First-principles data

[HSE06] BaCoPaO5 in C2/c: calculated bandgap = 3.00 eV
[PBEsol] AsCrTe in Pca21, (100) face, 12.6 Å thick film: calculated bandgap = 0.21 eV
[GW (G0W0@r2SCAN)] arsenopyrite-type RuSbTe in P21/c: calculated bandgap = 0.91 eV; vs observed: band gap = 0.5 eV (thermal gap, from data above 500 K, resistivity vs temperature)
[HSE06] KZnP in P-6m2: calculated bandgap = 1.65 eV
[DD-r2SCANH with spin-orbit coupling] GaAlSe3 in Cc: calculated bandgap = 2.85 eV
[PBEsol] C4Ge5Si5 in R3m: calculated bandgap = 0.00 eV
[MS-PBEl] cristobalite-type aluminum phosphate in I-4, biaxially strained by -3% in the (001) plane: calculated bandgap = 6.46 eV; vs observed: unstrained AlPO4 (phase not stated): optical gap = 8.1 eV
[r2SCAN+rVV10] NO7TiV in Imm2: calculated bandgap = 2.27 eV
[HSE06] KBaHgSb in F-43m, (110) surface, 8.7 Å film: calculated bandgap = 0.77 eV
[r2SCAN+rVV10] tetraarsenic tetrasulfide (As4S4) in C2/c: calculated bandgap = 1.86 eV; vs observed: As4S4 (P21/c): band gap = 2.4 eV (single crystal, photoconductivity threshold)
[HSE06] Bi2O6SeTh2 in Pnnm: calculated bandgap = 1.24 eV
[HSE06] CeNpO6Rb2 in Fm-3m: calculated bandgap = 3.49 eV
[r²SCAN] Ir2RhSi2 in P-3m1: calculated bandgap = 0.00 eV
[rev-vdW-DF2] SnGeSe2 in Pmn21: calculated bandgap = 0.43 eV
[r²SCAN] CsHoTe3Zn in Cmcm (remark: 4f levels left out): calculated bandgap = 1.77 eV; vs observed: band gap = 2.12 eV (approximate value)
[HSE06] GaN3 in I4/mcm: calculated bandgap = 1.29 eV
[TASK] AgSnF6 in P-1: calculated bandgap = 0.00 eV
[r²SCAN] InNi8Sc3 in R3m: calculated bandgap = 0.00 eV
[HSE06] gadolinium pyrogermanate (Gd2Ge2O7) in P1: calculated bandgap = 5.21 eV
[HSE06] AlCTi2 MAX phase, uniaxial strain ∥ [1-100]: -3%, transverse dimensions constant: calculated bandgap = 0.00 eV; vs observed: unstrained AlCTi2 (MAX phase, P63/mmc): band gap = 0 eV (a metal, no gap)
[SG4] BaGe4O9 in P321, +1.6% biaxial strain in the (11-20) plane: calculated bandgap = 3.26 eV
[HSE06] Tb(SO4)(OH) in P21/c (remark: 4f levels left out): calculated bandgap = 7.57 eV
[an optimally tuned hybrid with spin-orbit coupling] InSe3 in P1: calculated bandgap = 1.85 eV
[HSE06] PbCd6O8 in Fm-3m: calculated bandgap = 1.28 eV
[HSE06] AgGdTe2 in P-421m: calculated bandgap = 1.47 eV
[LDA] Mn3Sn in P4mm: calculated bandgap = 0.00 eV; vs observed: Mn3Sn (P63/mmc): band gap = 0 eV (a metal, no gap)
[r2SCAN+rVV10] AgF6GaSn in P3, biaxially strained by +1.5% in the (0001) plane: calculated bandgap = 4.08 eV
[r²SCAN] F8KNaY2 in Pmmm: calculated bandgap = 7.52 eV
[HSE06] Ca6MnN5 in P63/mcm: calculated bandgap = 2.38 eV
[HSE06] HgZnS2 in Cm: calculated bandgap = 1.52 eV
[HSE06] Ba2Ga4SSe3Te4 in Pm: calculated bandgap = 1.94 eV
[PBEsol] Hf4N8SnZr in Amm2, +2.4% axial strain in the [010] direction: calculated bandgap = 0.16 eV